HSE run on rhombohedral Mg3Hg4Se2Te5 (R3m), P = 6 GPa finished: computed direct gap E_g,dir = 0.793 eV
HSE run on monoclinic KSeO2Cl (P2_1/m) finished: computed direct gap E_g,dir = 3.233 eV, polycrystalline shear modulus in the Voigt-Reuss-Hill approximation = 3.35 GPa, E_VRH = 8.67 GPa, ν_VRH = 0.294, polycrystalline P-wave velocity = 2.140 km s⁻¹, speed of sound (shear waves, polycrystal) = 1.156 km s⁻¹
HSE run on monoclinic K2Cd2STeSe (Cm), under biaxial strain of -1.5% in the (001) plane finished: computed direct gap E_g,dir = 2.170 eV, energy difference ΔE with respect to the unstrained lattice = 1.452 meV atom⁻¹, mean in-plane stress σ_∥ (positive = tensile) = -0.544 GPa
HSEsol run on trigonal actinium(III) oxide (Ac2O3) (P-3m1) finished: computed direct gap E_g,dir = 5.115 eV
HSE run on YSc3InN5 (Imm2) finished: computed direct gap E_g,dir = 1.789 eV, median photon energy of the optical transitions = 6.233 eV
TASK run on tetragonal Ge2Si (I4_1/amd), under biaxial strain of +2% in the (110) plane finished: computed direct gap E_g,dir = 0.975 eV
rev-vdW-DF2 run on monoclinic KAgZn3O4 (Cm), under biaxial strain of +2.4% in the (010) plane finished: computed direct gap E_g,dir = 0.202 eV
HSE run on tetragonal magnesium orthosilicate (Mg2SiO4) (I-42d), P = 1.5 GPa finished: computed direct gap E_g,dir = 6.743 eV [observed: Mg2SiO4 (forsterite, Pnma) at ambient pressure: band gap = 8.8 eV]
DFT-LDA run on orthorhombic tridymite (silicon dioxide) (C222_1), under biaxial strain of +2.4% in the (010) plane finished: computed direct gap E_g,dir = 5.403 eV [observed: unstrained SiO2 (P42/mnm): optical gap = 8.75 eV (single crystal, 290 K, optical absorption threshold)]
HSE run on ZnSe (R3m) finished: computed direct gap E_g,dir = 2.525 eV [observed: ZnSe (F-43m): band gap = 2.8 eV (0 K)]
mBEEF run on orthorhombic Cs2Sn2Cl5I (Amm2), under biaxial strain of -1% in the (001) plane finished: computed direct gap E_g,dir = 1.362 eV
HSE run on trigonal Ca2H3Br (P-3m1), (11-20) facet, 11.6 Å thick finished: computed direct gap E_g,dir = 2.914 eV